Task: estimate the r2SCAN+U and HSE06 result for Mn2Ba2O5 (Pbam, no. 55).
Answer: frequency of the strongest IR mode 470 cm-1, IR intensity of the most intense mode 1474 km/mol, total infrared intensity 8933 km/mol and highest LO frequency of the IR-active modes 678 cm-1

Task: estimate the r²SCAN result for Zn3Ir (Pmmn, no. 59).
Answer: calculated band gap Eg 0.00 eV

Q: What does r2SCAN shifted to the HSE06 gap give for Lu(CO3)(OH) (P212121, no. 19)?
A: The direct optical absorption onset E_onset at 1 μm⁻¹ is 7.53 eV, the calculated absorption threshold measured from the band-gap energy is 0.26 eV, the direct optical absorption onset E_onset at 10 μm⁻¹ is 7.87 eV, the linear absorption coefficient (direct transitions, 589 nm) is 0.00 per μm and the η_max of an ideal 0.5 μm thick solar cell (direct transitions only) is 0.0 %.

Task: estimate the r2SCAN shifted to the HSE06 gap result for NpNa2CsF6 (R3, no. 146).
Answer: direct optical absorption onset E_onset at 1 μm⁻¹ 3.52 eV, calculated absorption threshold measured from the band-gap energy 0.24 eV, direct optical absorption onset E_onset at 10 μm⁻¹ 5.30 eV, linear absorption coefficient (direct transitions, 589 nm) 0.00 per μm and η_max of an ideal 0.5 μm thick solar cell (direct transitions only) 0.9 %

Task: estimate the PET-OMAD-S (machine-learned potential) result for Ru3Ga2B2 (Cmmm) (+2.4% uniaxial strain along [001]).
Answer: energy difference ΔE with respect to the unstrained lattice 4.332 meV/atom and axial stress under uniaxial loading (tensile positive) 4.837 GPa

Task: estimate the PET-OMat-S (machine-learned potential) result for GeSb2Se2Te2 (R-3m, no. 166).
Answer: elastic tensor component C44 27.02 GPa, polycrystalline Poisson's ratio ν (Hill average) 0.337, speed of sound (longitudinal, polycrystalline) 3.561 km/s, polycrystalline transverse sound velocity 1.764 km/s and elastic Debye temperature θD 195.5 K

Q: What does r²SCAN give for the (10-11) facet of CuRh4Sc3 (R-3m, no. 166) (terminated by half a layer of Cu over Rh)?
A: The electron work function is 3.99 eV.

Q: What does r2SCAN+rVV10 give for rock-salt RbBr (Fm-3m, no. 225)?
A: The average volume per atom is 40.1 Å³ per atom.
Experimentally, RbBr (Fm-3m) has a volume of 40.65 Å³/atom (diffraction).